Mg3GaN (space group Pm-3m) by DFT (PBEsol) → lowest zone-center optical phonon frequency (negative if imaginary) 158.4 1/cm, isotropically averaged linear thermal expansion coefficient (TEC) at 300 K 14.20 ppm/°C, heat-capacity-weighted average of the mode Grüneisen parameters at 300 K 1.416, isobaric heat capacity C_p at T = 300 K 111.40 J/(mol K), entropy at 298.15 K 128.40 J/(mol K)
AuSrBaAs (space group F4̄3m) by DFT (r2SCAN) → lowest zone-center optical phonon frequency (negative if imaginary) 60.18 1/cm, isotropically averaged linear thermal expansion coefficient (TEC) at 300 K 18.20 ppm/°C, heat-capacity-weighted average of the mode Grüneisen parameters at 300 K 1.699, isobaric heat capacity C_p at T = 300 K 101.00 J/(mol K), entropy at 298.15 K 200.84 J/(mol K)
Ti3Cu (space group P4/mmm) by PET-OMAD-S (machine-learned potential) → lowest zone-center optical phonon frequency (negative if imaginary) 131.3 1/cm, isotropically averaged linear thermal expansion coefficient (TEC) at 300 K 18.72 ppm/°C, heat-capacity-weighted average of the mode Grüneisen parameters at 300 K 2.407, isobaric heat capacity C_p at T = 300 K 97.60 J/(mol K), entropy at 298.15 K 129.48 J/(mol K)
Al₂CS (space group I4̄2d) by DFT (PBEsol) → lowest zone-center optical phonon frequency (negative if imaginary) 183.4 1/cm, mean high-frequency relative permittivity 6.703, isotropically averaged linear thermal expansion coefficient (TEC) at 300 K 4.397 ppm/°C, heat-capacity-weighted average of the mode Grüneisen parameters at 300 K 0.767, isobaric heat capacity C_p at T = 300 K 73.76 J/(mol K), entropy at 298.15 K 66.44 J/(mol K)
Ga3P2As (space group Pmn21) by PET-OMAD-S (machine-learned potential) → lowest zone-center optical phonon frequency (negative if imaginary) 60.06 1/cm, isotropically averaged linear thermal expansion coefficient (TEC) at 300 K 4.688 ppm/°C, heat-capacity-weighted average of the mode Grüneisen parameters at 300 K 0.580, isobaric heat capacity C_p at T = 300 K 134.88 J/(mol K), entropy at 298.15 K 177.54 J/(mol K)
Al₂S₂Te (space group I4₁md) by PET-OMAD-S (machine-learned potential) → lowest zone-center optical phonon frequency (negative if imaginary) 64.49 1/cm, isotropically averaged linear thermal expansion coefficient (TEC) at 300 K 2.419 ppm/°C, heat-capacity-weighted average of the mode Grüneisen parameters at 300 K 0.140, isobaric heat capacity C_p at T = 300 K 108.65 J/(mol K), entropy at 298.15 K 145.95 J/(mol K)
CaSrO₂ (space group R3̄m) by PET-OMAD-S (machine-learned potential) → lowest zone-center optical phonon frequency (negative if imaginary) 134.7 1/cm, isotropically averaged linear thermal expansion coefficient (TEC) at 300 K 13.15 ppm/°C, α_⊥c(300 K) 13.80 ppm/°C, α_c at 300 K 11.85 ppm/°C, heat-capacity-weighted average of the mode Grüneisen parameters at 300 K 1.660, isobaric heat capacity C_p at T = 300 K 89.56 J/(mol K)
PdPtCa₂ (space group Fm3̄m) by DFT (r2SCAN) → lowest zone-center optical phonon frequency (negative if imaginary) 69.40 1/cm, isotropically averaged linear thermal expansion coefficient (TEC) at 300 K 16.57 ppm/°C, heat-capacity-weighted average of the mode Grüneisen parameters at 300 K 1.858, isobaric heat capacity C_p at T = 300 K 99.44 J/(mol K), entropy at 298.15 K 169.64 J/(mol K)
BaBi (space group C2/m) by DFT (PBEsol) → lowest zone-center optical phonon frequency (negative if imaginary) 41.84 1/cm, isotropically averaged linear thermal expansion coefficient (TEC) at 300 K 18.39 ppm/°C, heat-capacity-weighted average of the mode Grüneisen parameters at 300 K 1.506, isobaric heat capacity C_p at T = 300 K 51.20 J/(mol K), entropy at 298.15 K 110.28 J/(mol K)
GeO₂ (space group Pna2₁) by PET-OMAD-S (machine-learned potential) → lowest zone-center optical phonon frequency (negative if imaginary) 85.17 1/cm, isotropically averaged linear thermal expansion coefficient (TEC) at 300 K 2.967 ppm/°C, heat-capacity-weighted average of the mode Grüneisen parameters at 300 K 0.096, isobaric heat capacity C_p at T = 300 K 53.49 J/(mol K), entropy at 298.15 K 60.72 J/(mol K) [expt.: GeO2 (amorphous): linear thermal expansion coefficient = 6 10⁻⁶/K; GeO2 (crII, P42/mnm): standard entropy = 39.71 J/(mol K) (298.15 K); GeO2 (hexagonal, P3121): heat capacity = 52.1 J/(mol K); GeO2 (rutile, P42/mnm): Grüneisen parameter = 1.166 (293 K, thermal, from Hill average bulk modulus, ultrasonic pulse)]
SiGe (space group P-6m2) by DFT (r2SCAN) → lowest zone-center optical phonon frequency (negative if imaginary) 77.74 1/cm, isotropically averaged linear thermal expansion coefficient (TEC) at 300 K 4.128 ppm/°C, α_⊥c(300 K) 3.927 ppm/°C, α_c at 300 K 4.529 ppm/°C, heat-capacity-weighted average of the mode Grüneisen parameters at 300 K 0.629, isobaric heat capacity C_p at T = 300 K 42.88 J/(mol K)
AuAgS4 (space group P2/c) by DFT (r2SCAN) → lowest zone-center optical phonon frequency (negative if imaginary) 48.34 1/cm, isotropically averaged linear thermal expansion coefficient (TEC) at 300 K 15.23 ppm/°C, heat-capacity-weighted average of the mode Grüneisen parameters at 300 K 0.981, isobaric heat capacity C_p at T = 300 K 136.86 J/(mol K), entropy at 298.15 K 198.96 J/(mol K)
Al₂SrBa₂As₄ (space group C2/m) by DFT (PBEsol) → lowest zone-center optical phonon frequency (negative if imaginary) 55.56 1/cm, isotropically averaged linear thermal expansion coefficient (TEC) at 300 K 14.28 ppm/°C, heat-capacity-weighted average of the mode Grüneisen parameters at 300 K 1.224, isobaric heat capacity C_p at T = 300 K 216.00 J/(mol K), entropy at 298.15 K 338.58 J/(mol K)
MgHfAu2 (space group Fm-3m) by DFT (PBEsol) → lowest zone-center optical phonon frequency (negative if imaginary) 71.18 1/cm, isotropically averaged linear thermal expansion coefficient (TEC) at 300 K 11.33 ppm/°C, heat-capacity-weighted average of the mode Grüneisen parameters at 300 K 2.077, isobaric heat capacity C_p at T = 300 K 99.36 J/(mol K), entropy at 298.15 K 177.12 J/(mol K)
Al₂GaSb₃ (space group Imm2) by DFT (PBEsol) → lowest zone-center optical phonon frequency (negative if imaginary) 56.05 1/cm, isotropically averaged linear thermal expansion coefficient (TEC) at 300 K 4.733 ppm/°C, heat-capacity-weighted average of the mode Grüneisen parameters at 300 K 0.573, isobaric heat capacity C_p at T = 300 K 139.02 J/(mol K), entropy at 298.15 K 211.02 J/(mol K)
InP (space group P4₂/mnm) by PET-OMAD-S (machine-learned potential) → lowest zone-center optical phonon frequency (negative if imaginary) 22.22 1/cm, isotropically averaged linear thermal expansion coefficient (TEC) at 300 K 3.653 ppm/°C, heat-capacity-weighted average of the mode Grüneisen parameters at 300 K 0.459, isobaric heat capacity C_p at T = 300 K 45.50 J/(mol K), entropy at 298.15 K 66.42 J/(mol K) [expt.: InP (F-43m): linear thermal expansion coefficient = 4.5 10⁻⁶/K (300 K), Grüneisen parameter = 0.6 (high-temperature value, thermal expansion), heat capacity = 45.8 J/(mol K), standard entropy = 59.8 J/(mol K) (298 K)]
NiB (space group Cmcm) by DFT (PBEsol) → lowest zone-center optical phonon frequency (negative if imaginary) 206.3 1/cm, isotropically averaged linear thermal expansion coefficient (TEC) at 300 K 8.481 ppm/°C, heat-capacity-weighted average of the mode Grüneisen parameters at 300 K 1.808, isobaric heat capacity C_p at T = 300 K 37.88 J/(mol K), entropy at 298.15 K 34.46 J/(mol K) [expt.: heat capacity = 34.63 J/(mol K) (298.15 K), standard entropy = 30.13 J/(mol K) (298.15 K)]
Zr₃HfN₄ (space group Pmmm) by PET-OMAD-S (machine-learned potential) → lowest zone-center optical phonon frequency (negative if imaginary) 128.3 1/cm, isotropically averaged linear thermal expansion coefficient (TEC) at 300 K 6.663 ppm/°C, heat-capacity-weighted average of the mode Grüneisen parameters at 300 K 1.776, isobaric heat capacity C_p at T = 300 K 158.24 J/(mol K), entropy at 298.15 K 160.08 J/(mol K)
YInSc₂N₄ (space group P4mm) by DFT (PBEsol) → lowest zone-center optical phonon frequency (negative if imaginary) 107.1 1/cm, isotropically averaged linear thermal expansion coefficient (TEC) at 300 K 8.770 ppm/°C, α_⊥c(300 K) 11.69 ppm/°C, α_c at 300 K 2.922 ppm/°C, heat-capacity-weighted average of the mode Grüneisen parameters at 300 K 1.769, isobaric heat capacity C_p at T = 300 K 162.88 J/(mol K)
ScSbO₄ (space group Cmmm) by DFT (PBEsol) → lowest zone-center optical phonon frequency (negative if imaginary) 112.4 1/cm, mean high-frequency relative permittivity 4.555, isotropically averaged linear thermal expansion coefficient (TEC) at 300 K 3.801 ppm/°C, heat-capacity-weighted average of the mode Grüneisen parameters at 300 K 0.796, isobaric heat capacity C_p at T = 300 K 111.54 J/(mol K), entropy at 298.15 K 102.12 J/(mol K)
Be₂CaP₂ (space group P3̄m1) by DFT (PBEsol) → lowest zone-center optical phonon frequency (negative if imaginary) 141.2 1/cm, isotropically averaged linear thermal expansion coefficient (TEC) at 300 K 9.845 ppm/°C, α_⊥c(300 K) 9.022 ppm/°C, α_c at 300 K 11.49 ppm/°C, heat-capacity-weighted average of the mode Grüneisen parameters at 300 K 1.180, isobaric heat capacity C_p at T = 300 K 101.75 J/(mol K)
GeSi₇ (space group R3) by DFT (PBEsol) → lowest zone-center optical phonon frequency (negative if imaginary) 117.7 1/cm, isotropically averaged linear thermal expansion coefficient (TEC) at 300 K -0.068 ppm/°C, heat-capacity-weighted average of the mode Grüneisen parameters at 300 K -0.009, isobaric heat capacity C_p at T = 300 K 168.40 J/(mol K), entropy at 298.15 K 190.80 J/(mol K)
delafossite AgAlO2 (space group R-3m) by DFT (PBEsol) → lowest zone-center optical phonon frequency (negative if imaginary) 100.2 1/cm, isotropically averaged linear thermal expansion coefficient (TEC) at 300 K 7.224 ppm/°C, α_⊥c(300 K) 9.061 ppm/°C, heat-capacity-weighted average of the mode Grüneisen parameters at 300 K 1.306, isobaric heat capacity C_p at T = 300 K 74.24 J/(mol K), entropy at 298.15 K 70.92 J/(mol K)
Ga2SbBi (space group I-42d) by PET-OMAD-S (machine-learned potential) → lowest zone-center optical phonon frequency (negative if imaginary) 37.43 1/cm, isotropically averaged linear thermal expansion coefficient (TEC) at 300 K 5.927 ppm/°C, heat-capacity-weighted average of the mode Grüneisen parameters at 300 K 0.578, isobaric heat capacity C_p at T = 300 K 96.44 J/(mol K), entropy at 298.15 K 172.56 J/(mol K)
TiN (space group P6₃/mmc) by DFT (PBEsol) → lowest zone-center optical phonon frequency (negative if imaginary) 276.1 1/cm, isotropically averaged linear thermal expansion coefficient (TEC) at 300 K 4.878 ppm/°C, α_⊥c(300 K) 4.837 ppm/°C, α_c at 300 K 4.959 ppm/°C, heat-capacity-weighted average of the mode Grüneisen parameters at 300 K 1.254, isobaric heat capacity C_p at T = 300 K 37.10 J/(mol K) [expt.: TiN (B1, Fm-3m): heat capacity = 37.1 J/(mol K) (298.15 K); TiN (Fm-3m): linear thermal expansion coefficient = 9.3 10⁻⁶/K (293 to 1273 K); TiN (cubic, Fm-3m): linear thermal expansion coefficient = 9.35 10⁻⁶/K]
cubic SnCa₂ by DFT (PBEsol) → lowest zone-center optical phonon frequency (negative if imaginary) 146.7 1/cm, isotropically averaged linear thermal expansion coefficient (TEC) at 300 K 14.14 ppm/°C, heat-capacity-weighted average of the mode Grüneisen parameters at 300 K 1.218, isobaric heat capacity C_p at T = 300 K 73.35 J/(mol K), entropy at 298.15 K 116.82 J/(mol K)
SrSe (space group P6₃/mmc) by DFT (PBEsol) → lowest zone-center optical phonon frequency (negative if imaginary) 79.59 1/cm, isotropically averaged linear thermal expansion coefficient (TEC) at 300 K 14.31 ppm/°C, α_⊥c(300 K) 14.26 ppm/°C, α_c at 300 K 14.39 ppm/°C, heat-capacity-weighted average of the mode Grüneisen parameters at 300 K 1.420, isobaric heat capacity C_p at T = 300 K 49.46 J/(mol K)
CdMgSTe (space group R3m) by DFT (PBEsol) → lowest zone-center optical phonon frequency (negative if imaginary) 48.99 1/cm, isotropically averaged linear thermal expansion coefficient (TEC) at 300 K 5.481 ppm/°C, heat-capacity-weighted average of the mode Grüneisen parameters at 300 K 0.539, isobaric heat capacity C_p at T = 300 K 94.12 J/(mol K), entropy at 298.15 K 148.76 J/(mol K)
Cu₂LaMg (space group P6₃/mmc) by PET-OMAD-S (machine-learned potential) → lowest zone-center optical phonon frequency (negative if imaginary) 56.55 1/cm, isotropically averaged linear thermal expansion coefficient (TEC) at 300 K 18.64 ppm/°C, heat-capacity-weighted average of the mode Grüneisen parameters at 300 K 1.775, isobaric heat capacity C_p at T = 300 K 99.16 J/(mol K), entropy at 298.15 K 163.40 J/(mol K)
Al₂Ru (space group I4/mmm) by DFT (r2SCAN) → lowest zone-center optical phonon frequency (negative if imaginary) 259.4 1/cm, isotropically averaged linear thermal expansion coefficient (TEC) at 300 K 7.543 ppm/°C, α_⊥c(300 K) 6.321 ppm/°C, α_c at 300 K 9.989 ppm/°C, heat-capacity-weighted average of the mode Grüneisen parameters at 300 K 1.621, isobaric heat capacity C_p at T = 300 K 64.71 J/(mol K) [expt.: Al2Ru (orthorhombic TiSi2 type, Fddd): heat capacity = 62.01 J/(mol K) (ceramic, 300 K, laser flash)]
SnGaCu (space group F4̄3m) by DFT (r2SCAN) → lowest zone-center optical phonon frequency (negative if imaginary) 127.2 1/cm, isotropically averaged linear thermal expansion coefficient (TEC) at 300 K 18.75 ppm/°C, heat-capacity-weighted average of the mode Grüneisen parameters at 300 K 2.059, isobaric heat capacity C_p at T = 300 K 75.66 J/(mol K), entropy at 298.15 K 122.25 J/(mol K)
Sc3Se (space group Cmcm) by DFT (r2SCAN) → lowest zone-center optical phonon frequency (negative if imaginary) 108.0 1/cm, isotropically averaged linear thermal expansion coefficient (TEC) at 300 K 12.05 ppm/°C, heat-capacity-weighted average of the mode Grüneisen parameters at 300 K 1.398, isobaric heat capacity C_p at T = 300 K 97.76 J/(mol K), entropy at 298.15 K 127.96 J/(mol K)